First-principles data

compound, symmetry, system, method, result, lab value
C₃NbTa₃W₂, P3m1, ordered P3m1 structure with 0% unlike-atom pairs, PBEsol+DMFT, γel 8.001 mJ/(mol K²), -
Cu₂GeHgS₂Te₂, Fmm2, -, DFT-r2SCAN, energy above the convex hull 81 meV atom⁻¹; E_coh 3.04 eV atom⁻¹; density of states at the Fermi energy 0.02 per eV per atom; band-structure Sommerfeld coefficient γ_band 0.40 mJ/(mol K²); mass per unit volume 6.18 g cm⁻³; formation energy with SOC -0.214 eV atom⁻¹, -
La2MnIr3Si4, P-4m2, -, DFT-r2SCAN, energy above the convex hull 50 meV atom⁻¹; E_coh 6.07 eV atom⁻¹; density of states at the Fermi energy 0.56 per eV per atom; band-structure Sommerfeld coefficient γ_band 13.2 mJ/(mol K²); mass per unit volume 9.51 g cm⁻³; formation energy with SOC -0.959 eV atom⁻¹, -
LiLaBi, P63/mmc, -, r2SCAN+rVV10, energy above the convex hull 0.0 meV atom⁻¹; E_coh 3.70 eV atom⁻¹; density of states at the Fermi energy 0.65 per eV per atom; band-structure Sommerfeld coefficient γ_band 4.62 mJ/(mol K²); mass per unit volume 7.30 g cm⁻³; formation energy with SOC -0.881 eV atom⁻¹, -
Al₅MnRh₄, P4/mmm, -, DFT-r2SCAN, energy above the convex hull 14 meV atom⁻¹; E_coh 5.28 eV atom⁻¹; density of states at the Fermi energy 0.24 per eV per atom; band-structure Sommerfeld coefficient γ_band 5.6 mJ/(mol K²); mass per unit volume 7.49 g cm⁻³, -
rock-salt yttrium bismuthide (YBi), Fm3̄m, -, "r2SCAN+rVV10, harmonic", "upper edge divided by lower edge of the lowest-frequency gap in the r2SCAN phonon spectrum (set to 1 without a gap) 1.11; r2SCAN zero-point vibrational energy 19.9 meV atom⁻¹; S_vib(298 K, r2SCAN) 87.6 J/(mol K)", -
As₄BaFe₈, I4/m, -, DFT-r2SCAN, energy above the convex hull 35 meV atom⁻¹; E_coh 4.18 eV atom⁻¹; density of states at the Fermi energy 0.44 per eV per atom; band-structure Sommerfeld coefficient γ_band 13.4 mJ/(mol K²); mass per unit volume 6.91 g cm⁻³, -
cesium trivanadate (CsV3O8), P2₁/m, -, "r2SCAN+rVV10, harmonic, at constant volume", harmonic heat capacity CV at 298 K (r2SCAN) 217 J/(mol K), -
RuAl2, I4/mmm, -, DFT-PBEsol, lowest zone-center optical phonon frequency (negative if imaginary) 252.3 1/cm; mean linear thermal expansivity at 300 K 8.092 10⁻⁶/K; linear thermal expansion coefficient perpendicular to the c axis at 300 K 6.491 10⁻⁶/K; αc at 300 K 11.29 10⁻⁶/K; mode-averaged Grüneisen parameter at T = 300 K 1.668; molar heat capacity at constant pressure and 300 K 65.22 J/(mol K), "RuAl2 (orthorhombic TiSi2 type, Fddd): heat capacity 62.01 J/(mol K) (ceramic, 300 K, laser flash)"
Rh₅Ti₂V, Pbam, -, DFT-r2SCAN, energy above the convex hull 0.0 meV atom⁻¹; E_coh 5.87 eV atom⁻¹; density of states at the Fermi energy 0.53 per eV per atom; band-structure Sommerfeld coefficient γ_band 10.08 mJ/(mol K²); mass per unit volume 9.75 g cm⁻³, -
Mn3Al9Si, P63/mmc, -, DFT-r2SCAN, heat capacity at constant pressure (T = 300 K) 292 J/(mol K); specific heat capacity at 300 K 0.672 J/(g K); electronic contribution to the heat capacity 4 J/(mol K), -
La₈N₄O₃, C2/m, -, DFT-r2SCAN, energy above the convex hull 48 meV atom⁻¹; E_coh 6.00 eV atom⁻¹; density of states at the Fermi energy 0.36 per eV per atom; band-structure Sommerfeld coefficient γ_band 12.9 mJ/(mol K²); mass per unit volume 7.04 g cm⁻³, -
Ni₄P₂Yb, P4₂/mnm, -, DFT-r2SCAN, energy above the convex hull 0.0 meV atom⁻¹; E_coh 4.73 eV atom⁻¹; density of states at the Fermi energy 0.82 per eV per atom; band-structure Sommerfeld coefficient γ_band 13.58 mJ/(mol K²); mass per unit volume 8.89 g cm⁻³; formation energy with SOC -0.828 eV atom⁻¹, "Sommerfeld coefficient 2002 mJ/(mol K²) (roughly, well below the Curie temperature, from the heat capacity, on a polycrystal)"
LiNi₄Sb₂, R3̄m, -, PBEsol+DMFT, γel 17.262 mJ/(mol K²), -
HoB12, Fm-3m, -, DFT-r2SCAN, energy above the convex hull 0.0 meV atom⁻¹; density of states at the Fermi energy 0.07 per eV per atom; band-structure Sommerfeld coefficient γ_band 2.2 mJ/(mol K²); mass per unit volume 4.69 g cm⁻³, density 4.652 g/cm³ (X-ray density)
omega-phase titanium (Ti), -, -, DFT-r2SCAN, phonon entropy at 50 K 1.4 J/(mol K); phonon entropy at 100 K 7.5 J/(mol K); phonon entropy at 200 K 19.9 J/(mol K); phonon entropy at 298 K 28.8 J/(mol K); phonon entropy at 600 K 45.6 J/(mol K); phonon entropy at 1000 K 58.2 J/(mol K), Ti (P63/mmc): standard entropy 30.29 J/(mol K) (298 K)
Sr2Au3Si, Pmm2, -, DFT-r2SCAN, energy above the convex hull 31 meV atom⁻¹; E_coh 3.82 eV atom⁻¹; density of states at the Fermi energy 0.37 per eV per atom; band-structure Sommerfeld coefficient γ_band 5.28 mJ/(mol K²); mass per unit volume 8.87 g cm⁻³; formation energy with SOC -0.736 eV atom⁻¹, -
lithium hexahydridoplatinate(IV) (Li2PtH6), Fm3̄m, -, DFT-r2SCAN, molar heat capacity at constant volume at 50 K 26.1 J/(mol K); molar heat capacity at constant volume at 100 K 60.3 J/(mol K); molar heat capacity at constant volume at 200 K 91.8 J/(mol K); molar heat capacity at constant volume at 298 K 114.3 J/(mol K); molar heat capacity at constant volume at 600 K 160.2 J/(mol K); molar heat capacity at constant volume at 1000 K 190.8 J/(mol K), -
Ge₄Pt₃VY₂, P4̄m2, -, DFT-r2SCAN, energy above the convex hull 36 meV atom⁻¹; E_coh 5.43 eV atom⁻¹; density of states at the Fermi energy 0.31 per eV per atom; band-structure Sommerfeld coefficient γ_band 7.2 mJ/(mol K²); mass per unit volume 9.95 g cm⁻³; formation energy with SOC -0.869 eV atom⁻¹, -
Al₂NiSr, Cmcm, -, "r2SCAN, quasi-harmonic to first order, at constant pressure, with the electrons' part, if any", "CP (r²SCAN, T = 300 K) 94.4 J/(mol K)", -
Cu₂Mg₆Pt, Immm, -, DFT-r2SCAN, energy above the convex hull 57 meV atom⁻¹; E_coh 2.91 eV atom⁻¹; density of states at the Fermi energy 0.36 per eV per atom; band-structure Sommerfeld coefficient γ_band 7.74 mJ/(mol K²); mass per unit volume 4.88 g cm⁻³; formation energy with SOC -0.266 eV atom⁻¹, -
SnTi₅, P6̄2m, -, DFT-r2SCAN, energy above the convex hull 75 meV atom⁻¹; E_coh 4.60 eV atom⁻¹; density of states at the Fermi energy 1.00 per eV per atom; band-structure Sommerfeld coefficient γ_band 14.22 mJ/(mol K²); mass per unit volume 5.55 g cm⁻³; formation energy with SOC -0.154 eV atom⁻¹, -
CoPdSb₂, P3̄m1, -, PBEsol+DMFT, γel 7.556 mJ/(mol K²), -
Ba2CaWO6, I4/m, -, DFT-r2SCAN, molar heat capacity at constant volume at 50 K 54 J/(mol K); molar heat capacity at constant volume at 100 K 109 J/(mol K); molar heat capacity at constant volume at 200 K 172 J/(mol K); molar heat capacity at constant volume at 298 K 204 J/(mol K); molar heat capacity at constant volume at 600 K 235 J/(mol K); molar heat capacity at constant volume at 1000 K 244 J/(mol K), -